Calculated properties

A neutral Ca antisite on the Li site (next to 3 Li and 3 Si) in Li4CaMgSi2 [R3m, #160] (32-atom cell) was studied in DFT-PBE, where its density of states within about 0.4 eV of the Fermi level equals 0.191 states/eV per atom. Within DFT (LDA), HfSSe [P63mc] is found to have a density of states within about 0.4 eV of the Fermi level of 0.241 states/eV per atom. Hf [Fm-3m, #225] was studied in LAK, where its density of states within about 0.4 eV of the Fermi level equals 1.259 states/eV per atom. Within r²SCAN+D3(BJ), RuIrBr6 [P-31m, #162] is found to have a density of states within about 0.4 eV of the Fermi level of 0.329 states/eV per atom. rock-salt YSb [Fm-3m] was studied in DFT-PBEsol (remark: doubtful), where its density of states within about 0.4 eV of the Fermi level equals 0.153 states/eV per atom. A freestanding sheet of ordered NbS0.5Te1.5 was studied in WC, where its density of states within about 0.4 eV of the Fermi level equals 0.692 states/eV per atom. A neutral Ti vacancy in TiPdGe [P31m] (27-atom cell) was studied in DFT-PBE, where its density of states within about 0.4 eV of the Fermi level equals 0.668 states/eV per atom. VCr [Pm-3m, #221] was studied in SCAN, where its density of states within about 0.4 eV of the Fermi level equals 0.883 states/eV per atom. rock-salt HfN [Fm-3m] was studied in DFT-PBEsol, where its density of states within about 0.4 eV of the Fermi level equals 0.302 states/eV per atom, its shear modulus (Hill average) equals 168.6 GPa, its Young's modulus (Hill average) equals 424.1 GPa, its elastic constant C11 equals 642.9 GPa, its elastic constant C12 equals 116.3 GPa and its elastic constant C44 equals 124.1 GPa. In the lab, HfN (Fm-3m) shows a shear modulus of 202 GPa (cubic), a Young's modulus of 411 GPa (rock salt), a C11 of 679 GPa (rock salt), a C12 of 119 GPa (295 K, neutron scattering) and a C44 of 150 GPa (295 K, neutron scattering). BeAl2Rh3 [P-3m1, #164] was studied in LAK, where its density of states within about 0.4 eV of the Fermi level equals 0.180 states/eV per atom. NiPt3Al4 [Im-3m] was studied in DFT (LDA), where its density of states within about 0.4 eV of the Fermi level equals 0.362 states/eV per atom and its energy of mixing from NiAl and PtAl in the Pm-3m structure equals 16.07 meV/atom. ordered Hf0.125Ti0.875Si [Fmmm, #69] (+1% biaxial strain in the (100) plane) was studied in DFT (r2SCAN), where its density of states within about 0.4 eV of the Fermi level equals 0.545 states/eV per atom, its energy relative to the unstrained cell equals 1.622 meV/atom and its mean in-plane stress, positive in tension equals 1.937 GPa. A neutral Nb-site vacancy (3-fold site) in zeta-Nb4C3 (28-atom cell) was studied in DFT-PBEsol, where its density of states within about 0.4 eV of the Fermi level equals 0.386 states/eV per atom. Au [Fm-3m] was studied in PBE+SOC, where its density of states within about 0.4 eV of the Fermi level equals 0.312 states/eV per atom. Sc3PbS4 [Pm-3m] was studied in DFT-PBEsol, where its density of states within about 0.4 eV of the Fermi level equals 0.527 states/eV per atom, its shear modulus (Hill average) equals 47.68 GPa, its Young's modulus (Hill average) equals 121.5 GPa, its highest zone-centre vibration of the computed cell equals 283.1 cm⁻¹, its Poisson's ratio (Hill average) equals 0.274 and its longitudinal speed of sound in a polycrystal equals 5.513 km/s. SrScCu10 [P6/mmm, #191] was studied in PBE+SOC, where its density of states within about 0.4 eV of the Fermi level equals 0.503 states/eV per atom. HfTiH4 [P4/mmm] was studied in WC, where its density of states within about 0.4 eV of the Fermi level equals 0.308 states/eV per atom. L12 LaPd3 [Pm-3m, #221] was studied in DFT-PBEsol, where its density of states within about 0.4 eV of the Fermi level equals 0.322 states/eV per atom, its shear modulus (Hill average) equals 53.64 GPa, its Young's modulus (Hill average) equals 141.7 GPa, its elastic constant C11 equals 193.7 GPa, its elastic constant C12 equals 100.5 GPa and its elastic constant C44 equals 58.95 GPa. AlCu [P-1, #2] was studied in DFT-PBE, where its density of states within about 0.4 eV of the Fermi level equals 0.213 states/eV per atom. B2 RuTi [Pm-3m] was studied in DFT (r2SCAN), where its density of states within about 0.4 eV of the Fermi level equals 0.247 states/eV per atom. Within DFT (LDA), Al [Fm-3m] is found to have a density of states within about 0.4 eV of the Fermi level of 0.402 states/eV per atom. Co3NiSi8 [Cmmm, #65] was studied in DFT (LDA), where its density of states within about 0.4 eV of the Fermi level equals 0.272 states/eV per atom. Within DFT-PBEsol, rhombohedral Sb (under -2% of biaxial strain in the (0001) plane) is found to have a density of states within about 0.4 eV of the Fermi level of 0.286 states/eV per atom. Within vdW-DF-C09, rock-salt TiC is found to have a density of states within about 0.4 eV of the Fermi level of 0.160 states/eV per atom. Substitutional Ge on the Al site (next to 8 Al and 4 Mo) in NbMoAl6 [P4/mmm, #123] (1 in 24) was studied in DFT-PBEsol, where its density of states within about 0.4 eV of the Fermi level equals 0.385 states/eV per atom. Substitutional Se on the S site in ScS [R-3m, #166] (under +3% of biaxial strain in the (111) plane, 1 in 16) was studied in DFT (LDA), where its density of states within about 0.4 eV of the Fermi level equals 0.569 states/eV per atom. Within DFT (LDA), Ti2HfO5 [Cm, #8] (+2.4% biaxial strain in the (001) plane) is found to have a density of states within about 0.4 eV of the Fermi level of 0.416 states/eV per atom. Within r²SCAN+rVV10, KNb4O5F [P4/mmm, #123] (+3.6% shear strain between [100] and [001]) is found to have a density of states within about 0.4 eV of the Fermi level of 0.204 states/eV per atom. Within DFT-PBE, TaNbVN3 [P3] is found to have a density of states within about 0.4 eV of the Fermi level of 0.208 states/eV per atom. Within DFT-PBEsol, Ti2CN [P4/mmm, #123] is found to have a density of states within about 0.4 eV of the Fermi level of 0.302 states/eV per atom, a shear modulus (Hill average) of 211.9 GPa, a Young's modulus (Hill average) of 510.0 GPa, a highest zone-centre vibration of the computed cell of 618.1 cm⁻¹, an energy of mixing from TiC and TiN in the Fm-3m structure of -37.53 meV/atom and a Poisson's ratio (Hill average) of 0.203. When Ti2CN (alloy, Fm-3m) is measured, the Young's modulus is 430 GPa (sound velocity) and the Poisson's ratio is 0.17 (sound velocity). Cl substituting for C in Zr2InC MAX phase [P63/mmc] (1 in 8) was studied in LAK, where its density of states within about 0.4 eV of the Fermi level equals 0.338 states/eV per atom. LaZn3Si2 [P6/mmm, #191] (started as P63/mcm) was studied in rev-vdW-DF2, where its density of states within about 0.4 eV of the Fermi level equals 0.468 states/eV per atom.